{"compound": "alpha-tellurium monoiodide", "method": "r²SCAN+rVV10 shifted to the HSE06 gap", "n(589 nm) at 34° from the a axis": 4.18, "refractive index n for 589 nm light polarised at 47° to the c axis": 4.31, "refractive index n for 589 nm light polarised at 44° to the c axis": 4.65}
{"compound": "Zr6MoPd", "space_group": "I4/mmm", "method": "r2SCAN", "reflectivity for light of wavelength 450 nm [%]": 57, "reflectivity for light of wavelength 550 nm [%]": 59, "reflectivity for light of wavelength 633 nm [%]": 61, "reflectivity for light of wavelength 650 nm [%]": 61}
{"compound": "copper indium diselenide", "space_group": "I-42m", "method": "r²SCAN+rVV10", "shear modulus [GPa]": 11.2, "tensile modulus [GPa]": 29.5, "transverse contraction ratio": 0.32, "theoretical density [g/cm3]": 5.45, "modulus of hydrostatic compression [GPa]": 26.6, "universal anisotropy index A^U": 3.5, "experimental value": "CuInSe2 (I-42d): shear modulus 21.81 GPa (polycrystal, 295 K, from pulse-echo speeds of sound), Poisson's ratio 0.35 (polycrystal, 295 K, from pulse-echo speeds of sound); CuInSe2 (chalcopyrite, I-42d): Young's modulus 68.8 GPa (ultrasound), density 5.77 g/cm³, bulk modulus 53.6 GPa"}
{"compound": "CaMgAgAlS4", "space_group": "I-4", "method": "LDA", "calculated electronic band gap [eV]": 2.01}
{"compound": "Pb2GeF8", "space_group": "C2/m", "method": "r²SCAN shifted to the HSE06 gap", "refractive index extrapolated to infinite wavelength": 1.64, "electronic contribution to the dielectric constant": 2.69, "refractive index at a wavelength of 589 nm": 1.66, "long-wavelength Δn": 0.024, "birefringence value (Δn) at λ = 589 nm": 0.026, "νd": 44}
{"compound": "RbNaCd3O4", "space_group": "Cm", "method": "TASK", "TASK-calculated energy separation between the lowest direct gap and the fundamental gap [eV]": 0.00}
{"compound": "CsNaPtBr6", "space_group": "P312", "method": "r²SCAN+rVV10 shifted to the HSE06 gap", "real part of the refractive index at 589 nm with the electric field perpendicular to c": 2.02, "refractive index along the c axis at 589 nm": 2.01}
{"compound": "RaRuF6", "space_group": "R-3m", "method": "r2SCAN", "m* of holes parallel to the (001) plane [m0]": 26, "c-axis hole effective mass [m0]": 26}
{"compound": "InGeSn4Te6", "space_group": "C2/m", "method": "PBEsol", "formation enthalpy [eV atom⁻¹]": -0.25}
{"compound": "HfZrTiPd4P4", "space_group": "Pm", "method": "r2SCAN", "shear modulus [GPa]": 68.8, "tensile modulus [GPa]": 180, "transverse contraction ratio": 0.30, "theoretical density [g/cm3]": 8.08, "modulus of hydrostatic compression [GPa]": 152, "universal anisotropy index A^U": 0.27}
{"compound": "NdOCl", "space_group": "P4/nmm", "system": "Cl on O's site, in the growth that favours it most", "method": "r²SCAN with HSE06 band edges", "remark": "further charges may be stable", "ΔHf (EF = E_VBM + Eg/2) [eV]": 0.18}
{"compound": "BaZrWO6", "space_group": "P-31c", "system": "at 300 K", "method": "r2SCAN", "median MFP of heat-carrying phonons [nm]": 10, "median heat-carrier speed [km s⁻¹]": 2.1, "median relaxation time of heat-carrying phonons [ps]": 5.0}
{"compound": "ScPd4Sn", "space_group": "C2/m", "method": "r2SCAN", "wavelength of the dip in reflectivity [nm]": 440, "R_min at the reflectivity dip [%]": 45}
{"compound": "LaNiPd", "space_group": "P-6m2", "method": "r2SCAN", "size of the Ni NMR quadrupolar coupling CQ [MHz]": 2.71, "frequency of the uppermost Ni NQR line [MHz]": 1.35, "Vzz at the Pd nucleus [×10²¹ V/m²]": 5.44, "quadrupole asymmetry parameter for palladium": 0.00, "size of the Pd NMR quadrupolar coupling CQ [MHz]": 86.9, "frequency of the uppermost Pd NQR line [MHz]": 26.1}
{"compound": "La3Ga4Cl", "space_group": "I4/mcm", "method": "HSE06 + spin-orbit coupling", "ratio of a-axis electrical conductivity to relaxation time at 300 K without doping [×10¹⁸ per Ω m s]": 140, "ratio of a-axis electrical conductivity to relaxation time at 600 K without doping [×10¹⁸ per Ω m s]": 140, "ratio of a-axis electrical conductivity to relaxation time at 900 K without doping [×10¹⁸ per Ω m s]": 140, "c-axis electrical conductivity per relaxation time σ/τ of the undoped material at 300 K [×10¹⁸ per Ω m s]": 190, "c-axis electrical conductivity per relaxation time σ/τ of the undoped material at 600 K [×10¹⁸ per Ω m s]": 190, "c-axis electrical conductivity per relaxation time σ/τ of the undoped material at 900 K [×10¹⁸ per Ω m s]": 180}
{"compound": "Zn2GaSbSe2", "space_group": "Imm2", "method": "r2SCAN", "net spin moment [μB per atom]": 0.00}
{"compound": "KBN2H6", "space_group": "P21", "method": "r²SCAN+rVV10", "number of electrons in occupied 3p states per K atom": 6.0, "K 3p-band center vs. VBM (occupied states) [eV]": -12.64, "number of electrons in occupied 2p states per B atom": 2.4, "B 2p-band center vs. VBM (occupied states) [eV]": -2.90, "number of electrons in occupied 2p states per N atom": 3.8, "N 2p-band center vs. VBM (occupied states) [eV]": -4.35}
{"compound": "alpha-aluminum oxide", "space_group": "R-3c", "system": "C-Hf pair (C(Al)–Hf(Al))", "method": "HSE06", "remark": "C_Al–Hf_Al(-2) has rearranged away from the named sites; C_Al–Hf_Al(-3) has rearranged away from the named sites; the host may rearrange around C_Al–Hf_Al(-3)", "(-2/-3) thermodynamic transition level above the valence band edge [eV]": 6.18, "(-2/-3) thermodynamic transition level below the conduction band edge [eV]": 1.93}
{"compound": "YScInGaN4", "space_group": "Pm", "method": "PBEsol0", "remark": "doubtful: it includes the strain energy of another functional's geometry", "excess enthalpy over a mechanical mixture of Amm2 Sc2InGaN4 and Amm2 Y2InGaN4 [meV/atom]": 13.72}
{"compound": "CoCrB", "space_group": "I4/mcm", "system": "substitutionally disordered alloy", "method": "r2SCAN", "energy of mixing [meV/atom]": 38.8, "alloy interaction parameter [eV per shared site]": 0.233, "net spin magnetic moment per atom [μB per atom]": 0.47, "theoretical density [g/cm3]": 7.48, "excess volume over the linear Vegard interpolation between end members [%]": 1.1}
{"compound": "Ti3Te5", "space_group": "P-1", "method": "r²SCAN+rVV10", "remark": "metallic, and in good metals electrons carry most of the heat", "B/G ratio": 1.40, "longitudinal sound velocity [km s⁻¹]": 3.81, "S-wave velocity VS [km s⁻¹]": 2.30, "average sound velocity [km s⁻¹]": 2.54, "θD [K]": 256, "κ_min [W/(m K)]": 0.53}
{"compound": "a-Al0.51Hf0.49Ox", "method": "r²SCAN+rVV10", "remark": "a learned potential made the glass", "density (d) [g/cm3]": 6.792, "tensile modulus [GPa]": 157.935, "average cation coordination number": 5.519, "average bond distance [angstrom]": 1.979, "energy of formation [eV atom⁻¹]": -3.484}
{"compound": "GeSb2Se4", "space_group": "R3m", "method": "HSE06 + spin-orbit coupling", "undoped thermopower at 300 K with ∇T along a [uV/K]": 22, "undoped thermopower at 600 K with ∇T along a [uV/K]": 15, "undoped thermopower at 900 K with ∇T along a [uV/K]": -12, "intrinsic Scc(300 K) [uV/K]": 73, "intrinsic Scc(600 K) [uV/K]": 124, "intrinsic Scc(900 K) [uV/K]": 71}
{"compound": "GaAl3AsSb3", "space_group": "P3m1", "method": "PET-OMAD-S (machine-learned potential)", "remark": "without LO-TO splitting", "highest Γ-point phonon frequency [cm⁻¹]": 344}
{"compound": "cobalt monoboride", "space_group": "Cmcm", "method": "MACE-MPA-0 (machine-learned potential)", "volume [Å³ per atom]": 7.9, "experimental value": "CoB (Pnma): volume 7.86 Å³/atom (diffraction)"}
{"compound": "MgRuPdIn", "space_group": "F-43m", "method": "r²SCAN-L", "volume [Å³ per atom]": 16.2}
{"compound": "double perovskite Ba2MgWO6", "space_group": "Fm-3m", "system": "(100) surface", "method": "r2SCAN", "surface formation energy [J/m^2]": 1.30}
{"compound": "NaAgYInI6", "space_group": "R3", "system": "biaxial ε∥ = -2%, (0001) plane", "method": "r2SCAN", "minimum optical phonon frequency ω_min at the Γ point (imaginary modes negative) [cm⁻¹]": 28.90}
{"compound": "Ba4CrTa3O12", "space_group": "Im-3m", "method": "r²SCAN+U", "ε2^inter(0.5 eV)": 5.9, "ε2^inter(0.75 eV)": 11, "ε2^inter(1 eV)": 4.2, "ε2^inter(1.25 eV)": 1.7, "ε2^inter(1.5 eV)": 0.76, "ε2^inter(2 eV)": 0.21}
{"compound": "Sr2Au3As", "space_group": "Fmmm", "method": "r2SCAN", "volume [Å³ per atom]": 25.2}
{"compound": "interface between Re and Si (111)", "method": "r2SCAN", "specific interface energy γi [J/m^2]": 0.98}
{"compound": "KNa4SbO5", "space_group": "C2/m", "method": "HSE06", "calculated Eg^dir [eV]": 3.26, "calculated E_gap with SO coupling [eV]": 2.95, "calculated direct band gap with SOC [eV]": 3.26}